Simulation summary

* C14H15BrN2O (P-1, No. 2): r2SCAN+rVV10 volume 9 Å³ per atom
* TaNbPd (P4/nmm, No. 129), under biaxial strain of -1.5% in the (001) plane: PET-OMat-S (machine-learned potential) volume 17 Å³ per atom
* Cd2MnPaO6 (P-1): r2SCAN+U volume 13 Å³ per atom
* CaWO4 (I4_1/a, No. 88), [001] axis strained uniaxially by +2%: AM05 volume 13 Å³ per atom [experiment: unstrained CaWO4 (I41/a): volume 13.02 Å³/atom (298 K, diffraction)]
* Rb2BaFeCrO8 (R3m, No. 160): r2SCAN+U volume 17 Å³ per atom
* PdAgC2 (P6_3/mmc, No. 194): DFT-LDA volume 12 Å³ per atom
* C12H17BrO2 (P-1, No. 2): r2SCAN+rVV10 volume 9 Å³ per atom
* Zr4SiC3 (Cmcm, No. 63): r2SCAN meta-GGA volume 14 Å³ per atom
* Sr3LaMn4O10 (Pm, No. 6): r2SCAN+U volume 13 Å³ per atom
* TiSnO4 (I-4m2, No. 119): MACE-MPA-0 (machine-learned potential) volume 13 Å³ per atom
* Ca2PdAu3In2 (P3m1, No. 156): r2SCAN meta-GGA volume 22 Å³ per atom
* alpha-Ti (P63/mmc): OFR2 volume 17 Å³ per atom [experiment: volume 17.66 Å³/atom (diffraction)]